orthorhombic Y<sub>2</sub>Cu<sub>2</sub>O<sub>5</sub> (No. 62) / r2SCAN+U / atomic volume 14 Å³ per atom [observed: volume = 13.77 Å³/atom (diffraction)]
rhombohedral KMg<sub>4</sub>Sb<sub>3</sub> (No. 166), +3% (0001) biaxial strain / PBEsol / atomic volume 31 Å³ per atom
monoclinic SrCaYO<sub>3</sub> (No. 12) / HISS / atomic volume 15 Å³ per atom
tetragonal Mg<sub>4</sub>Zn<sub>3</sub>O<sub>7</sub> (No. 139), -3% (001) biaxial strain / PBEsol / atomic volume 9 Å³ per atom
YCuPb (P63/mmc) / SevenNet-0 (machine-learned potential) / atomic volume 23 Å³ per atom
monoclinic Ag<sub>2</sub>Cu<sub>3</sub>Al<sub>2</sub> (No. 12), -2% axial strain in the [001] direction / HSE06 / atomic volume 14 Å³ per atom
tetragonal ordered RbBaAs<sub>0.5</sub>Sb<sub>0.5</sub> (No. 99) / r2SCAN / atomic volume 48 Å³ per atom
monoclinic Sb<sub>2</sub>AsSe<sub>2</sub> (No. 12) / r2SCAN+rVV10 / atomic volume 27 Å³ per atom
LuGa4N5 (I4/m) / r2SCAN / atomic volume 10 Å³ per atom
phenakite-type LiGaSiO<sub>4</sub> / r2SCAN / atomic volume 12 Å³ per atom [observed: volume = 11.64 Å³/atom (diffraction)]
rhombohedral CdTl<sub>4</sub>P<sub>4</sub>S (No. 160), at a pressure of 1.5 GPa / optB86b-vdW / atomic volume 27 Å³ per atom
trigonal Sr<sub>2</sub>Pt<sub>2</sub>Al (No. 152) / r2SCAN / atomic volume 24 Å³ per atom
cubic CuGa(CN)<sub>4</sub> (No. 215) / r2SCAN+D4 / atomic volume 18 Å³ per atom
Rb2AgTbCl6 (Fm-3m) / r2SCAN+rVV10 / atomic volume 30 Å³ per atom
SrCu3O4 (Cmmm) / PBEsol / atomic volume 13 Å³ per atom
monoclinic In<sub>2</sub>Ga<sub>2</sub>PNAs<sub>2</sub> (No. 6) / MS1 / atomic volume 22 Å³ per atom
Ca6Pd5 (C2/m) / r2SCAN / atomic volume 25 Å³ per atom
hexagonal YGe<sub>3</sub> (No. 193) / r2SCAN / atomic volume 23 Å³ per atom
orthorhombic SrMg<sub>2</sub>InSn (No. 42) / rMS-RPBEl / atomic volume 29 Å³ per atom
CaSn3 (Pm-3m) / r2SCAN / atomic volume 27 Å³ per atom [observed: volume = 26.49 Å³/atom (diffraction)]
tetragonal CaCdO<sub>2</sub> (No. 123), (1+1) SL / PBEsol+D3(BJ) / atomic volume 13 Å³ per atom
Fe2Co2Pd3 (R3m), +0.8% biaxial strain in the (0001) plane / MACE-MPA-0 (machine-learned potential) / atomic volume 14 Å³ per atom
trigonal Mg<sub>7</sub>Be<sub>2</sub>(CN<sub>2</sub>)<sub>9</sub> (No. 147), spin-restricted / r2SCAN+rVV10 / atomic volume 11 Å³ per atom
Sm2CuS (Cmcm) / r2SCAN+rVV10 / atomic volume 23 Å³ per atom